With DFT-r2SCAN, we obtain for Bi4 Ir2 O11 [P1̄] a root-mean-square displacement of Bi along one axis at 298 K of 0.080 Å, a root-mean-square displacement of Ir along one axis at 298 K of 0.058 Å and a root-mean-square displacement of O along one axis at 298 K of 0.091 Å.
Calculations on O7 Sr2 Ta2 [Cmcm] with DFT-r2SCAN yield an electron polaron level below the CBM of 0.94 eV, a stabilization energy due to electron self-trapping of 0.13 eV and a self-trapping energy of a metal- or metalloid-centered electron polaron of 0.13 eV.
Calculations on PaP [Fm-3m] with DFT-r2SCAN yield a real part of the dielectric function at 633 nm of 1.6 and an imaginary part of the dielectric function at 633 nm of 6.0.
With r²SCAN+rVV10 shifted to the HSE06 gap, we obtain for As2 K2 S6 Zr1 [P3̄] a calculated absorption onset relative to the band gap of 0.11 eV, a lowest photon energy with direct absorption coefficient α_dir ≥ 10 μm⁻¹ of 2.68 eV, a direct optical absorption coefficient α at λ = 589 nm of 0.00 per μm and a theoretical maximum power conversion efficiency of a 0.5 μm thick solar cell from direct absorption of 8.8 %.
Calculations on Ag1 F10 P1 Xe2 [I4/mcm] with r²SCAN+rVV10 yield a rigidity modulus of 13.4 GPa, a Young's modulus of 36.0 GPa, a lateral contraction ratio ν of 0.34, a density of 4.60 g/cm3, a bulk modulus under hydrostatic loading of 35.9 GPa and a Ranganathan–Ostoja-Starzewski anisotropy index of 2.2.
With DFT-r2SCAN, we obtain for Al1 Ru2 Sc2 [Immm] (+1.6% biaxial strain in (001), no Poisson relaxation) a density of states N(E) averaged over approximately EF ± 0.2 eV of 0.617 states/eV per atom, a strain energy per atom of 9.455 meV/atom and an average in-plane stress (σxx + σyy)/2 (tensile > 0) of 5.212 GPa.
With r²SCAN+rVV10, we obtain for β-CuI [P6₃mc] a bulk modulus B0 of 47 GPa. In the lab, CuI (F-43m) shows a bulk modulus of 36.6 GPa (powder, high-pressure neutron diffraction).
Calculations on Sc2In4O9 [P-3c1] with DFT-r2SCAN yield a vib. free energy (50 K) of 62 meV/atom, a vib. free energy (100 K) of 61 meV/atom, a vib. free energy (200 K) of 53 meV/atom, a vib. free energy (298 K) of 36 meV/atom, a vib. free energy (600 K) of -50 meV/atom and a vib. free energy (1000 K) of -222 meV/atom.
With DFT-r2SCAN, we obtain for C1 Th1 [R3̄m] a bulk modulus B0 of 132 GPa. Experimentally, C1 Th1 (Fm-3m) has a bulk modulus of 109 GPa.
Calculations on Cu2 Se2 Te1 Ti1 [Imm2] with DFT-r2SCAN yield an E_f of -0.6 eV/atom.
With DFT-HSE06, we obtain for BaPdCr2O8 [P-3] a calculated energy band gap of 2.3 eV.
Calculations on Hf3 Nb1 Zn2 [P4/mmm] with DFT-r2SCAN yield a minimum hafnium–zinc bond distance d_min of 2.88 Å and a minimum hafnium–niobium bond distance d_min of 2.91 Å.
Calculations on Hg3BeTe4 [P-43m] with r²SCAN+rVV10 yield a principal EFG component Vzz at the Be site of 0.00 ×10²¹ V/m², a principal EFG component Vzz at the Te site of -2.07 ×10²¹ V/m² and an asymmetry parameter of the electric field gradient at Te of 0.00.
Calculations on a substitutional chlorine impurity at the nitrogen site (ClN) in melt-quenched amorphous Al₃NO₃ (site-averaged, electron reservoir at the VBM and atomic reservoirs of Cl₂ and N₂ molecules) with DFT-r2SCAN (remark: the same calculation in HSE06 failed its lab check in oxides; a learned potential made the glass) yield a formation energy in charge state +2 of -2.17 eV, a formation energy in charge state +1 of 0.69 eV and a formation energy in charge state 0 of 3.32 eV.
Calculations on melt-quenched amorphous Hf-La-Al-Ta-O (cation ratio Hf:La:Al:Ta = 39:26:24:11) with r²SCAN+rVV10 (remark: a learned potential made the glass; this method failed its lab check; its conductivities tend to be low) yield an Allen–Feldman κ at 100 K of 0.384 W m-1 K-1, an Allen–Feldman κ at 150 K of 0.529 W m-1 K-1, an Allen–Feldman κ at 200 K of 0.637 W m-1 K-1, an Allen–Feldman κ at 250 K of 0.716 W m-1 K-1, an Allen–Feldman κ at 400 K of 0.843 W m-1 K-1 and an Allen–Feldman κ at 500 K of 0.883 W m-1 K-1.
Calculations on Ag1 Cl8 Cr1 Li4 [Cmmm] with r²SCAN+U yield a mean Bader basin volume V_Bader of Li of 3.8 Å^3, a mean Bader basin volume V_Bader of Ag of 18.8 Å^3, a mean Bader basin volume V_Bader of Cr of 9.1 Å^3 and a mean Bader basin volume V_Bader of Cl of 29.2 Å^3.
Calculations on Cs1 Fe1 H6 K2 [I4/mmm] with DFT-r2SCAN yield a m*_DOS (electrons) of 4.5 mₑ, a CB effective density of states at 300 K of 2.4e+20 cm^-3, an energy difference from the first conduction band to the next with the same spin of 0.20 eV, a DOS effective mass m*_DOS (holes) of 38 mₑ, an effective valence band density of states (300 K) of 5.8e+21 cm^-3 and a splitting between the top valence band and the next same-spin band of 0.00 eV.
Calculations on As2 O1 Sr1 Ti2 [P4/mmm] with DFT-r2SCAN yield a principal EFG component Vzz at the O site of -0.33 ×10²¹ V/m², an asymmetry parameter of the electric field gradient at O of 0.22, a magnitude of the O quadrupole coupling constant of 0.202 MHz and a highest O NQR frequency of 0.060 MHz.
Calculations on P5 Sb1 Y7 [Cmcm] with r²SCAN+rVV10 yield a calculated energy band gap of 0.0 eV.
Calculations on Ba6 S1 Se5 [C2/m] with r²SCAN+rVV10 yield an elastic modulus c11 of 71.8 GPa, an elastic modulus c12 of 22.3 GPa, an elastic modulus c13 of 30.6 GPa, an elastic modulus c22 of 71.8 GPa, an elastic modulus c23 of 30.6 GPa and an elastic modulus c33 of 63.4 GPa.
Calculations on Cd1 O1 Sc3 [Pm3̄m] with MACE-MPA-0 (machine-learned potential) yield a mean atomic volume of 17 Å³ per atom.
With r²SCAN+rVV10 with HSE06 band edges, we obtain for β-Zr₂N₂S (0001)/tetragonal ZrO₂ (101) a valence band step from ZrO₂ to Zr₂N₂S of 2.12 eV and a conduction band step from ZrO₂ to Zr₂N₂S of -2.14 eV.
Calculations on B2 ScRu [Pm-3m] with DFT-r2SCAN yield an average self-force constant of Sc of 126 N/m and an average self-force constant of Ru of 121 N/m.
With DFT-r2SCAN, we obtain for a neutral lutetium vacancy defect (VLu) in Co2 Ge2 Lu1 [I4/mmm] (Lu-rich limit) a formation energy of 3.8 eV.